Calculated properties

wurtzite boron monophosphide, (11-20)-plane biaxial strain: +0.8% by DFT-PBEsol => unit cell dimension a 3.197 Å, length of lattice vector c 5.317 Å, volumetric mass density 2.962 g/cc, ⟨d<sub>NN</sub>⟩ 1.958 Å, minimum distance from B to its nearest neighbors 1.958 Å, first-shell B bond distance (max.) 1.988 Å [experiment: unstrained BP (sphalerite, F-43m): density = 2.97 g/cm³ (theoretical (X-ray) density)]
carbon in R-3m, No. 166, (0001)-plane biaxial strain: +2.4% by rev-vdW-DF2 => unit cell dimension a 2.524 Å, length of lattice vector c 20.38 Å, volumetric mass density 2.129 g/cc, ⟨d<sub>NN</sub>⟩ 1.457 Å, minimum distance from C to its nearest neighbors 1.457 Å, first-shell C bond distance (max.) 1.457 Å [experiment: unstrained C (graphite, P63/mmc): density = 2.27 g/cm³]
Ca<sub>3</sub>GeO in Imma, No. 74, point defect As<sub>Ge</sub>, substituted fraction x = 1/6 by DFT-PBEsol => unit cell dimension a 6.593 Å, unit cell dimension b 9.349 Å, length of lattice vector c 6.620 Å, ⟨d<sub>NN</sub>⟩ (dopant site, 12-fold coordination) 3.331 Å, per-atom volume change ΔV/V<sub>0</sub> -0.437 %
tetragonal BaO2 in I4/mmm by DFT-r2SCAN => unit cell dimension a 3.809 Å, length of lattice vector c 6.858 Å, volumetric mass density 5.652 g/cc, ⟨d<sub>NN</sub>⟩ 1.889 Å, first-shell Ba bond distance (max.) 2.795 Å [experiment: a = 3.807, c = 6.83 Å, density = 5.43 g/cm³ (tetragonal)]
NaI in Fm-3m, at 0.5 GPa by DFT-PBEsol => unit cell dimension a 6.336 Å, volumetric mass density 3.915 g/cc, ⟨d<sub>NN</sub>⟩ 3.168 Å, minimum distance from Na to its nearest neighbors 3.168 Å, first-shell Na bond distance (max.) 3.168 Å, change in cell volume -2.644 % [experiment: NaI (Fm-3m) at ambient pressure: density = 3.67 g/cm³ (nominal density); NaI (rock salt, Fm-3m) at ambient pressure: a = 6.475 Å]
parascandolaite (potassium magnesium trifluoride) by DFT-r2SCAN => unit cell dimension a 3.981 Å [experiment: a = 3.978 Å]
Al<sub>3</sub>P<sub>2</sub>Sb in I-4m2, No. 119, (001)-plane biaxial strain: -0.8% by DFT-PBEsol => unit cell dimension a 4.001 Å, length of lattice vector c 17.19 Å, volumetric mass density 3.193 g/cc, ⟨d<sub>NN</sub>⟩ 2.430 Å, minimum distance from Sb to its nearest neighbors 2.600 Å, first-shell Sb bond distance (max.) 2.600 Å
GaN<sub>6</sub>Sc<sub>3</sub>Y<sub>2</sub> in P3m1, No. 156, point defect Ba<sub>Y</sub> (site 2 of 2), substituted fraction x = 1/8 by DFT-PBEsol => unit cell dimension a 3.261 Å, length of lattice vector c 15.82 Å, ⟨d<sub>NN</sub>⟩ (dopant site, 6-fold coordination) 2.545 Å, per-atom volume change ΔV/V<sub>0</sub> 1.969 %